Simulation summary

Compound; Space group; System; Method; Result; observed
CsHgRhCl6; P312; -; r²SCAN+rVV10; "energy above hull (E_hull) 52 meV per atom; cohesion energy 2.90 eV/atom; theoretical density 3.80 g/cc; ΔEf with SOC -1.205 eV/atom"; -
Y6CoS4 (yttrium cobalt sulfide); No. 63; -; r2SCAN; DOS at the Fermi level 0.42 per eV per atom; -
AgV2O6 (silver vanadium oxide); No. 2; at 600 K; r2SCAN; "median speed of heat-carrying phonons along the lowest-κ direction 1.5 km s⁻¹; median phonon scattering time for heat-carrying modes in the direction of poorest heat conduction 1.4 ps"; -
AgAl3As2Te2; No. 115; -; r²SCAN and r²SCAN+rVV10; "maximum Pockels coefficient r_max 1.46 pm/V; largest product of the cubed refractive index and the Pockels coefficient 33.2 pm/V; maximum electro-optic figure of merit n³r/ε (ε along the field) 3.39 pm/V"; -
BaAg3Ga intermetallic; No. 107; -; r²SCAN+SOC; average volume per atom 24 A^3/atom; -
AgTaWO6 (silver tantalum tungsten oxide); No. 146; conduction-band electrons; r²SCAN + spin-orbit coupling; "thermoelectric power at 900 K and a carrier density of 1e+18 cm⁻³ -781 μV/K; thermoelectric power at 900 K and a carrier density of 1e+19 cm⁻³ -583 μV/K; thermoelectric power at 900 K and a carrier density of 1e+20 cm⁻³ -385 μV/K; thermoelectric power at 900 K and a carrier density of 1e+21 cm⁻³ -191 μV/K"; -
TlBeBr3 (thallium beryllium bromide); No. 12; -; r²SCAN+rVV10; formation energy per atom -1.1 eV/atom; -
LuIr2 intermetallic; No. 227; -; r2SCAN; "Fermi-surface rms of the electron group velocity 0.29 ×10⁶ m/s; electron–phonon coupling-weighted log-average phonon energy ħω_log 10 meV; Allen–Dynes root-mean-square phonon frequency ω2 12 meV; Eliashberg function moment 2∫ω α²F(ω) dω 62 meV²; median phonon energy weighted by α²F(ω)/ω 10 meV; highest phonon energy ħω_max 29 meV"; -
Rb2NaP (rubidium sodium phosphide); No. 194; +1.5% biaxial strain in the (0001) plane; PBEsol; computed direct band gap 0.280 eV; -
MgHfZn11 intermetallic; No. 12; -; r2SCAN; "Drude plasma energy ħΩ_p 4.93 eV; Fermi velocity vF (rms) 7.87 ×10⁵ m/s; figure of merit ρ0λ 17.6 ×10⁻¹⁶ Ω m²; minimum plasma frequency 4.51 eV; Drude plasma energy (maximum over directions) 5.47 eV; ρλ product along the best axis 14.6 ×10⁻¹⁶ Ω m²"; -
Br3ClPbSr; No. 25; -; PBEsol; formation energy per atom -1.7 eV/atom; -
CF2Sc2; No. 166; +1.5% shear strain between [11-20] and [0001]; GLLB-SC; computed direct band gap 2.579 eV; -
Ag2CrO4; Pnma; -; r2SCAN; computed electronic band gap 1.5 eV; band gap 1.69 eV (orthorhombic, powder, 300 K, UV-vis diffuse reflectance)
AgAsO6Se; No. 149; at 300 K; r2SCAN; "median free path of the heat carriers 9.1 nm; median velocity of the phonons responsible for heat conduction 2.9 km s⁻¹; median relaxation time of heat-carrying phonons 2.6 ps"; -
Mg2La2Pd intermetallic; No. 139; +3% biaxial strain in the (001) plane, other dimensions held; PBEsol; "strain energy 13.38 meV per atom; average in-plane normal stress (+ tensile, − compressive) 2.589 GPa"; -
ScHf2AuN; P4/mmm; -; r2SCAN; ρ × λ (worst axis) 35.9 ×10⁻¹⁶ Ω m²; -